First-principles data

tetragonal AuZr₈(110) (space group I4/mmm), d_slab = 13.5 Å by r2SCAN+SOC => surface energy σ 1.76 J m⁻²
monoclinic Cu₂SiS₃, evaluated at temperature T = 300 K by DFT (r2SCAN) => κL 4.1 W m⁻¹ K⁻¹, phonon thermal conductivity of the isotopically pure crystal 4.1 W m⁻¹ K⁻¹, lattice thermal conductivity at a grain size of 100 nm 1.9 W m⁻¹ K⁻¹, thermal diffusivity of the lattice 2.0 mm²/s, volumetric specific heat at constant volume 2.07 MJ/(m³ K), anharmonic phonon line width in % of frequency (heat-capacity-weighted average) 3.5 [experimental value: thermal conductivity 1.2 W/(m K) (low-temperature allotrope, polycrystal, 298 K)]
orthorhombic GeSi₄C₅ (space group Imm2) by GFN1-xTB (tight binding) => electron effective mass m* 0.40 m_e
trigonal In₃Rh₂ (space group P3̄m1) by DFT (r2SCAN) => lowest ω_opt(Γ) (< 0 if imaginary) 104.7 cm^-1
zincblende ZnSe, zinc-site lithium next to zinc-site lithium by hybrid DFT (HSE06) => metastable acceptor ionization energy (0/1−) 0.55 eV, metastable (0/1−) acceptor level below the conduction band 1.86 eV, metastable (1−/2−) double acceptor level above the valence band 0.48 eV, metastable (1−/2−) double acceptor level below the conduction band 1.94 eV
tetragonal SnC (space group P4₂/mnm), -0.5% uniaxial strain parallel to [001] by hybrid DFT (HSE06) (remark: doubtful: the pseudopotential, basis or grid may have caused an error) => calculated smallest valence-to-conduction band gap at the same k-point 2.621 eV
monoclinic ScPb₂KCl₈ (space group P2/m) by r2SCAN+rVV10 => effective mass of holes at 15° to the ab-plane normal 0.89 m_e, effective mass of holes at 15° to the a-axis 2.4 m_e, effective mass of holes in the b direction 4.1 m_e
Sr2Ag3Al5 (space group Ibam) by DFT (r2SCAN) => avg. Bader vol. (Sr) 19.4 Å3, avg. Bader vol. (Ag) 30.0 Å3, avg. Bader vol. (Al) 18.1 Å3
tetragonal PbZnTi₂ (space group P4/mmm) by DFT-PBEsol => lowest ω_opt(Γ) (< 0 if imaginary) 126.0 cm^-1
orthorhombic Mo₅V₆Si (space group Immm) by DFT (r2SCAN) => unscreened plasma frequency 3.89 eV, Fermi-surface rms average of vF 3.67 ×10⁵ m/s, figure of merit ρ0λ 13.1 ×10⁻¹⁶ Ω m², smallest principal plasma frequency 3.53 eV, Drude plasma energy (maximum over directions) 4.27 eV, resistivity–mean free path product along the best axis 10.5 ×10⁻¹⁶ Ω m²
sulvanite Cu3NbS4 (space group P-43m), Nb on Cu's site, in the growth that favours it most by r2SCAN with HSE06 band edges => defect formation energy with EF halfway between the VBM and CBM 3.25 eV
monoclinic Bi₄Ba₇O (space group C2/m) by r2SCAN+rVV10 => modulus of elasticity in shear 11.1 GPa, Young's modulus 28.8 GPa, Poisson's ratio σ 0.29, density ρ 5.74 g/cm3, bulk modulus of elasticity 22.7 GPa, universal elastic anisotropy index 0.82
Sc2ZrIr (space group Pnma) by DFT (r2SCAN) => optical reflectivity R at 450 nm 43 %, optical reflectivity R at 550 nm 50 %, optical reflectivity R at 633 nm 54 %, optical reflectivity R at 650 nm 54 %
monoclinic SiS₂ (space group C2) by r2SCAN+rVV10 => heat of formation -0.68 eV per atom [experimental value: SiS2 (Ibam): formation enthalpy -250 kJ/mol (298 K, thermochemical tables)]
Y4GaCSb (space group Cmcm) by DFT (r2SCAN) => incompressibility 73 GPa
Er5NiPb3 (space group P63/mcm) by DFT (r2SCAN) => spectral position of the reflectivity minimum 550 nm, dip reflectivity R_dip 44 %
C-type Gd₂O₃(110) deposited on orthorhombic Sb₂S₃(100) by r2SCAN+rVV10 => W_sep 0.626 J m⁻², shortest nearest-neighbor distance across the interface 2.01 Å, interfacial dipole -1.31 eV
D03 Fe3Ga (space group Fm-3m), at 4 GPa by rMS-RPBEl => V/N 11.6 A^3/atom [experimental value: Fe3Ga (Pm-3m) at ambient pressure: volume 12.67 Å³/atom (diffraction)]
SrZnSn3 (space group I4mm) by rev-vdW-DF2 => heat of formation -0.28 eV per atom
trigonal Ti₆N (space group P3̄1m), +1.5% (0001) biaxial strain by PET-OMat-S (machine-learned potential) => lowest ω_opt(Γ) (< 0 if imaginary) 164.8 cm^-1
monoclinic NpPb₂Ag₂O₆ (space group C2/m) by r2SCAN shifted to the HSE06 gap => static index of refraction (electronic only) 2.07, ε∞ 4.30, refractive index at a wavelength of 589 nm 2.15, static electronic birefringence 0.111, birefringence Δn at 589 nm 0.135, Abbe number Vd 18
TaN(101̄1) [P6̄2m] on a trigonal BaSb₂O₆(101̄2) substrate by r2SCAN+rVV10 with HSE06 band edges (remark: this method failed a lab check: a barrier's change between two metals on one substrate) => electron barrier height 0.09 eV, hole barrier height 4.78 eV
CsHgNbCl6 (space group P312) by r2SCAN+rVV10 => average Cs Bader charge 0.91 e, average Hg Bader charge 0.18 e, average Nb Bader charge 2.41 e, average Cl Bader charge -0.58 e
tetragonal Cr₅P₃ (space group I4/mcm) by DFT (r2SCAN) => unscreened plasma frequency 1.47 eV, Fermi-surface rms average of vF 1.19 ×10⁵ m/s, smallest principal plasma frequency 1.44 eV, Drude plasma energy (maximum over directions) 1.48 eV